{"compound": "BaNi2O5Sm", "space_group": "P4/mmm, tetragonal", "method": "PBEsol, harmonic, at constant volume", "PBEsol harmonic phonon heat capacity CV at 298 K [J/(mol K)]": 188.1}
{"compound": "Au2PrSi2", "space_group": "I4/mmm, tetragonal", "method": "PBEsol, harmonic, at constant volume", "PBEsol harmonic phonon heat capacity CV at 298 K [J/(mol K)]": 116.0}
{"compound": "Nb2Sn", "space_group": "Pnma, orthorhombic", "system": "element: Sn", "method": "PBEsol, harmonic, at constant volume", "PBEsol harmonic phonon heat capacity CV at 298 K [J/(mol K)]": 70.8}
{"compound": "bismuth copper oxyselenide (BiCuOSe)", "space_group": "P4/nmm, tetragonal", "method": "PBEsol, harmonic, at constant volume", "PBEsol harmonic phonon heat capacity CV at 298 K [J/(mol K)]": 92.4}
{"compound": "aluminum vanadate (AlVO4)", "space_group": "Cmcm, orthorhombic", "method": "PBEsol, harmonic, at constant volume", "PBEsol harmonic phonon heat capacity CV at 298 K [J/(mol K)]": 102.6}
{"compound": "BBeZr", "space_group": "P63/mmc, hexagonal", "method": "PBEsol, harmonic, at constant volume", "PBEsol harmonic phonon heat capacity CV at 298 K [J/(mol K)]": 53.1}
{"compound": "Mg2N4SiTh", "space_group": "I-42m, tetragonal", "method": "PBEsol, harmonic, at constant volume", "PBEsol harmonic phonon heat capacity CV at 298 K [J/(mol K)]": 142.4}
{"compound": "GePdS", "space_group": "P213, cubic", "method": "PBEsol, harmonic, at constant volume", "PBEsol harmonic phonon heat capacity CV at 298 K [J/(mol K)]": 67.8}
{"compound": "Li2S2Sr", "space_group": "P-3m1, trigonal", "method": "PBEsol, harmonic, at constant volume", "PBEsol harmonic phonon heat capacity CV at 298 K [J/(mol K)]": 110.5}
{"compound": "B2HfMoTi", "space_group": "Amm2, orthorhombic", "method": "PBEsol, harmonic, at constant volume", "PBEsol harmonic phonon heat capacity CV at 298 K [J/(mol K)]": 97.0}
{"compound": "B2Co3Gd", "space_group": "P6/mmm, hexagonal", "method": "PBEsol, harmonic, at constant volume", "PBEsol harmonic phonon heat capacity CV at 298 K [J/(mol K)]": 123.6}
{"compound": "Au2SnY2", "space_group": "P42/mnm, tetragonal", "method": "PBEsol, harmonic, at constant volume", "PBEsol harmonic phonon heat capacity CV at 298 K [J/(mol K)]": 121.5}
{"compound": "CsP3Zn4", "space_group": "P4/mmm, tetragonal", "system": "element: Cs", "method": "PBEsol, harmonic, at constant volume", "PBEsol harmonic phonon heat capacity CV at 298 K [J/(mol K)]": 187.2}
{"compound": "ScTiN2", "space_group": "R-3m", "method": "PBEsol, harmonic, at constant volume", "PBEsol harmonic phonon heat capacity CV at 298 K [J/(mol K)]": 73.2}
{"compound": "potassium tantalate (KTaO3)", "space_group": "Pm-3m, cubic", "experiment": "heat capacity 100 J/(mol K) (powder, 303.15 K, differential scanning calorimetry)", "method": "PBEsol, harmonic, at constant volume", "PBEsol harmonic phonon heat capacity CV at 298 K [J/(mol K)]": 101.0}
{"compound": "magnesium hafnate (MgHfO3)", "space_group": "R3c, rhombohedral", "method": "PBEsol, harmonic, at constant volume", "PBEsol harmonic phonon heat capacity CV at 298 K [J/(mol K)]": 95.5}
{"compound": "L21 Cu2InPr", "method": "PBEsol, harmonic, at constant volume", "PBEsol harmonic phonon heat capacity CV at 298 K [J/(mol K)]": 97.2}
{"compound": "B4ScU", "space_group": "P6/mmm, hexagonal", "method": "PBEsol, harmonic, at constant volume", "PBEsol harmonic phonon heat capacity CV at 298 K [J/(mol K)]": 96.6}
{"compound": "thallium tetrachlorogallate (TlGaCl4)", "space_group": "I41/a, tetragonal", "method": "PBEsol, harmonic, at constant volume", "PBEsol harmonic phonon heat capacity CV at 298 K [J/(mol K)]": 141.0}
{"compound": "Li2ScTl", "space_group": "Fm-3m, cubic", "method": "PBEsol, harmonic, at constant volume", "PBEsol harmonic phonon heat capacity CV at 298 K [J/(mol K)]": 86.8}
{"compound": "GaGeSr6", "space_group": "P-6, hexagonal", "method": "PBEsol, harmonic, at constant volume", "PBEsol harmonic phonon heat capacity CV at 298 K [J/(mol K)]": 196.0}
{"compound": "Cd3Pr", "space_group": "Fm-3m, cubic", "method": "PBEsol, harmonic, at constant volume", "PBEsol harmonic phonon heat capacity CV at 298 K [J/(mol K)]": 98.0}
{"compound": "sodium lanthanum sulfide (NaLaS2)", "space_group": "P63mc, hexagonal", "method": "PBEsol, harmonic, at constant volume", "PBEsol harmonic phonon heat capacity CV at 298 K [J/(mol K)]": 94.4}
{"compound": "rock-salt ZrN", "space_group": "Fm-3m", "experiment": "heat capacity 40.4 J/(mol K) (B1, 298 K)", "method": "PBEsol, harmonic, at constant volume", "PBEsol harmonic phonon heat capacity CV at 298 K [J/(mol K)]": 39.2}
{"compound": "TaZn2", "space_group": "Fd-3m, cubic", "system": "element: Zn", "method": "PBEsol, harmonic, at constant volume", "PBEsol harmonic phonon heat capacity CV at 298 K [J/(mol K)]": 70.5}
{"compound": "N3Ta2", "space_group": "P-4m2, tetragonal", "method": "PBEsol, harmonic, at constant volume", "PBEsol harmonic phonon heat capacity CV at 298 K [J/(mol K)]": 87.5}
{"compound": "Ac2CuRbSe3Te", "space_group": "Cmcm, orthorhombic", "system": "element: Rb", "method": "PBEsol, harmonic, at constant volume", "PBEsol harmonic phonon heat capacity CV at 298 K [J/(mol K)]": 195.2}
{"compound": "Br6RhSnTl", "space_group": "R3, rhombohedral", "method": "PBEsol, harmonic, at constant volume", "PBEsol harmonic phonon heat capacity CV at 298 K [J/(mol K)]": 217.8}
{"compound": "rhombohedral perovskite NiO3Pr", "method": "PBEsol, harmonic, at constant volume", "PBEsol harmonic phonon heat capacity CV at 298 K [J/(mol K)]": 101.5}
{"compound": "AlBr3Sc3", "space_group": "Pm-3m, cubic", "system": "element: Sc", "method": "PBEsol, harmonic, at constant volume", "PBEsol harmonic phonon heat capacity CV at 298 K [J/(mol K)]": 163.8}
{"compound": "ErIrSn", "space_group": "P-62m", "method": "PBEsol, harmonic, at constant volume", "PBEsol harmonic phonon heat capacity CV at 298 K [J/(mol K)]": 72.6}
{"compound": "NaTlS2", "space_group": "I4/mcm", "system": "element: Na", "method": "PBEsol, harmonic, at constant volume", "PBEsol harmonic phonon heat capacity CV at 298 K [J/(mol K)]": 94.8}